## KAs$_4$O$_6$Br (P6/mmm)
r2SCAN+rVV10 results
density: 4.06 g/cm³
energy above competing phases: -29 meV/atom
cohesive energy: 4.09 eV/atom

## hcp magnesium (P6$_3$/mmc), at 2 GPa
RPBE results
computed band gap: 0.00 eV
expt.: Mg (P63/mmc) at ambient pressure: band gap 0 eV (a metal, no gap)

## fluorite cerium dioxide, -2% uniaxial strain along [111]
SevenNet-0 (machine-learned potential) results
volume: 13.5 Å³/atom
expt.: unstrained CeO2 (Fm-3m): volume 13.18 Å³/atom (298 K, diffraction)

## BaMgGeH (P4/nmm)
r2SCAN+rVV10 results
density: 4.18 g/cm³
energy above competing phases: 102 meV/atom
cohesive energy: 3.12 eV/atom
states at Fermi level: 0.55 per eV per atom

## Pd$_2$PtTl (I4/mmm)
anisotropic Eliashberg theory in r2SCAN results
superconducting temperature by anisotropic Eliashberg theory in r2SCAN: 0.0 K

## MnFeO2(OH)2 (Fdd2)
r²SCAN results
volume: 8.2 Å³/atom

## rock-salt strontium selenide (Fm-3m)
GGA-PBEsol results
volume: 29.8 Å³/atom
expt.: volume 30.23 Å³/atom (diffraction)

## K$_4$Po$_3$ (P6$_3$mc)
HSE results
computed least direct gap: 1.20 eV

## ScBeAl (P-62m), no spin
r²SCAN results
formation energy: -0.24 eV/atom

## zinc-blende GaAs (F-43m), at 0.5 GPa
PET-OMat-S+D3(BJ) (machine-learned potential) results
volume: 22.8 Å³/atom
expt.: GaAs (F-43m) at ambient pressure: volume 22.59 Å³/atom (diffraction)

## zinc-blende boron phosphide (F-43m), -1.2% uniaxial strain along [111]
GW (G0W0@PBEsol) results
computed band gap: 1.78 eV
expt.: unstrained BP (adamantine, F-43m): band gap 2.0 eV (300 K)

## Li2Ti2WOF14 (Cc)
HSE results
computed band gap: 4.86 eV